First-principles data

Task: estimate the r2SCAN+rVV10 result for BaSb2S4 (P21/c).
Answer: crystal density 4.55 g/cc, E_compound − E_competing phases -39 meV per atom and atomisation energy per atom 3.89 eV per atom

Q: What does G0W0 from r2SCAN (with r2SCAN's spin-orbit coupling added) give for SbS2 (P21)?
A: The calculated min. direct gap (G0W0, incl. SOC) is 1.94 eV and the calculated offset of the smallest direct gap above the band gap in G0W0 with SOC is 0.04 eV.

Q: What does r²SCAN give for RhAg2Ga8 (C2/m)?
A: The hyperbolic bandwidth is 0.00 eV and the absorptive part ε_2 of the interband dielectric function averaged from 800 to 2500 nm is 49.

Q: What does r²SCAN give for CsSb2S4 (#2)?
A: The calculated Kane parameter E_p for the transition across the lowest direct bandgap is 0.16 eV.

Task: estimate the r2SCAN with HSE06 band edges result for interstitial Li in ZrO2 (Pca21) (in the growth that favours it most) (remark: further charges may be stable).
Answer: defect formation energy E^f for a mid-gap Fermi level -0.06 eV

Q: What does rMS-RPBEl give for Ti3AuIn2 (#123)?
A: The mean density of states in a window of roughly ±0.2 eV centred on E_F is 0.870 states/eV per atom.

Q: What does r2SCAN+rVV10 give for YTeBr (#59)?
A: The hole density-of-states effective mass is 1.0 m₀, the effective density of states in the valence band at room temperature is 2.6e+19 per cm³ and the energy offset between the first and second valence bands is 0.48 eV.

Task: estimate the PET-OMAD-S (machine-learned potential) result for Ga6Al2As5Sb3 (#160) (remark: without LO-TO splitting).
Answer: ω_max(Γ) 356 cm^-1

Q: What does HSE give for CrVMoO7 (#2)?
A: The ε_∞ is 4.02, the refractive index is 2.00, the birefringence is 0.132, the below-gap reflectance is 0.112 and the high-frequency polarizability α_∞ is 16.7 Å³ per formula unit.

Task: estimate the DFT-LDA result for Ca6AlPbO2 (#225) (remark: doubtful: it includes the strain energy of another functional's geometry).
Answer: Ca3AlO–Ca3PbO mixing energy (Pm-3m endmembers as reference) 10.95 meV per atom

Q: What does r2SCAN+rVV10 shifted to the HSE06 gap give for C12H11N3O7 (P-1)?
A: The long-wavelength index of refraction is 1.83, the ε_∞ is 3.34, the refractive index at a wavelength of 589 nm is 1.91, the Δn (long-wavelength limit) is 0.397, the birefringence at 589 nm is 0.493 and the Abbe coefficient is 12.

Task: estimate the HSE result for Te on Sb's site in cubic K3Sb (Fm-3m).
Answer: (1+/0) charge transition level above the VBM 1.46 eV and (1+/0) charge transition level below the CBM 0.01 eV

Task: estimate the r2SCAN with HSE06 band edges result for Si(110) contacted by CaSi, with interfacial Li (remark: this method failed its lab check).
Answer: n-SBH 0.76 eV and p-SBH 0.36 eV

Experimentally, KNbO3 (R3m) has a highest zone-centre phonon of 600 cm⁻¹ (A1(TO) frequency).
Task: estimate the GGA-PBEsol result for rhombohedral KNbO3 (remark: without LO-TO splitting).
Answer: ω_max(Γ) 566 cm^-1

Q: What does HSE give for Zn2Sn2Sb3P (#5)?
A: The calculated E_g is 0.64 eV.

Task: estimate the HSE result for La2W2O9 (#2).
Answer: lattice thermal conductivity (LTC) along the highest-LTC direction, HSE06-BTE, 300 K 2.51 W/(m·K)